DFT results

CuInSiS4 (I-4) by r²SCAN => S quadrupolar coupling constant C<sub>Q</sub> (absolute value) 19.0 MHz, highest nuclear quadrupole resonance frequency of sulfur 10.1 MHz
C<sub>14</sub>H<sub>14</sub>CuN<sub>4</sub>O<sub>6</sub> (P-1, triclinic) by r2SCAN+rVV10 => average volume per atom 9.7 Å³/atom [experimental value: volume 10.38 Å³/atom (200 K, diffraction)]
beta-dizirconium oxide phosphate, electrons in the conduction band by HSE06 + spin-orbit coupling => thermopower at 900 K for a doping level of 1e+18 cm⁻³ -774 μV K⁻¹, thermopower at 900 K for a doping level of 1e+19 cm⁻³ -575 μV K⁻¹, thermopower at 900 K for a doping level of 1e+20 cm⁻³ -376 μV K⁻¹, thermopower at 900 K for a doping level of 1e+21 cm⁻³ -175 μV K⁻¹
TmErO<sub>2</sub>S (P3m1, trigonal) by r²SCAN (remark: 4f levels left out) => E<sub>hull</sub> 1 meV/atom, theoretical density 8.49 g/cc